Calculated properties

r2SCAN predicts that tetragonal Cu4Sc3Zr (P4/mmm, #123) has a wavelength (dip in reflectance) of 460 nm and a reflectance (dip in reflectance) of 31 %.
r2SCAN+SOC predicts that monoclinic ordered Zr0.5Ti0.5Se2 (P2/m, #10) (remark: The undoped crystal's own electrons and holes change the coefficient by 10 μV/K or more up to 10¹⁹ per cm³ at 300 K, up to 10²⁰ at 600 K and up to 10²⁰ at 900 K, and the second set's often at heavier doping and lower temperature too. Those values hang on the overlap, and on giving electrons and holes the same relaxation time. r2SCAN can close a real gap. HSE06 gives these bands a gap of 0.23 eV) has a undoped Seebeck coefficient (300 K) of 20 μV/K, a undoped Seebeck coefficient (600 K) of 22 μV/K and a undoped Seebeck coefficient (900 K) of 22 μV/K.
r2SCAN+SOC gives HfPdSi (Pnma) (remark: The undoped crystal's own electrons and holes change the coefficient by 10 μV/K or more up to 10²⁰ per cm³ at 300 K, up to 10²¹ at 600 K and up to 10²¹ at 900 K, and the second set's often at heavier doping and lower temperature too. Those values, of which some even have their sign reversed, hang on the overlap, and on giving electrons and holes the same relaxation time. HSE06 gives these bands no gap) a undoped Seebeck coefficient (c, 300 K) of -6 μV/K, a undoped Seebeck coefficient (c, 600 K) of -16 μV/K and a undoped Seebeck coefficient (c, 900 K) of -39 μV/K.
Experiment gives Ba3ClO10P3 (Pca21) a volume of 16.64 Å³/atom (293 K, diffraction). r2SCAN predicts that orthorhombic Ba3ClO10P3 (Pca21, #29) has a volume of 16.9 Å³ per atom.
r2SCAN predicts that tetragonal As2CuIn3Se2 (P-4m2, #115) has a density of 5.60 g/cm³, an energy above competing phases of 9 meV/atom and a states at Fermi level of 0.50 per eV per atom.
r2SCAN+rVV10 with HSE06 band edges predicts that a Br-site vacancy in trigonal Br6CaLiY (P-31c, #163) has a transition level above valence band (+1/0) of 4.05 eV, a transition level below conduction band (+1/0) of 1.17 eV, a transition level above valence band (0/-1) of 4.79 eV and a transition level below conduction band (0/-1) of 0.42 eV.
r2SCAN gives Sr3SmRhO6 (R-3c) a mean on site force constant (Sr) of 115 N/m, a mean on site force constant (Sm) of 293 N/m, a mean on site force constant (Rh) of 469 N/m and a mean on site force constant (O) of 150 N/m.
r2SCAN+U and HSE06 predicts that trigonal F6FeLiMn (P321, #150) has a strongest infrared line of 468 cm-1, a strongest infrared line's intensity of 597 km/mol, a total infrared intensity of 2845 km/mol and a highest polar longitudinal frequency of 592 cm-1.
GLLB-SC gives monoclinic CaMg5Se6 (C2/m, #12) (biaxially strained by +0.8% in the (100) plane) a hole mass (harmonic mean over directions) of 0.483 m_e.
r2SCAN+rVV10 shifted to the HSE06 gap predicts that trigonal At2Ge (P-3m1, #164) has a refractive index at long wavelengths of 3.15, an electronic permittivity of 9.92, a refractive index at 589 nm of 3.88, a birefringence at long wavelengths of 0.139, a birefringence at 589 nm of 0.342 and an onset of direct absorption at 1 per μm of 2.05 eV.
r2SCAN predicts that orthorhombic CuPtY2 (Pmc21, #26) has a mean Bader charge (Y) of 1.63 e, a mean Bader charge (Pt) of -2.10 e and a mean Bader charge (Cu) of -1.16 e.
PBEsol gives tetragonal ordered Hf0.5Zr0.5N (P4/mmm, #123) a bulk modulus of 278 GPa.